Reported measurements

formula	cell volume V (measured)
CuPH5O5 (P212121, 48 atoms per cell, 193 K, diffraction)	441.7 Å³, or 9.20 Å³ per atom
C10H8ClNO (P-1, Z = 2, 100 K, diffraction)	414 Å³, or 9.86 Å³ per atom
Rb (bcc, Im-3m, 2 atoms per cell, equilibrium value at absolute zero)	177.5 Å³, or 88.75 Å³ per atom
PbBr2 (Pnma, Z = 4, diffraction)	358.1 Å³, or 29.84 Å³ per atom
Ag2CoCrF7 (Imma, Z = 4, powder)	585.9 Å³, or 13.31 Å³ per atom
NdPd3S4 (Pm-3n, Z = 2, powder)	298.9 Å³, or 18.68 Å³ per atom
KAg2SbS4 (I-42m, 16 atoms per cell, diffraction)	400.1 Å³, or 25.01 Å³ per atom
CdAu3 (P4/mmm, 4 atoms per cell, diffraction)	69.85 Å³, or 17.46 Å³ per atom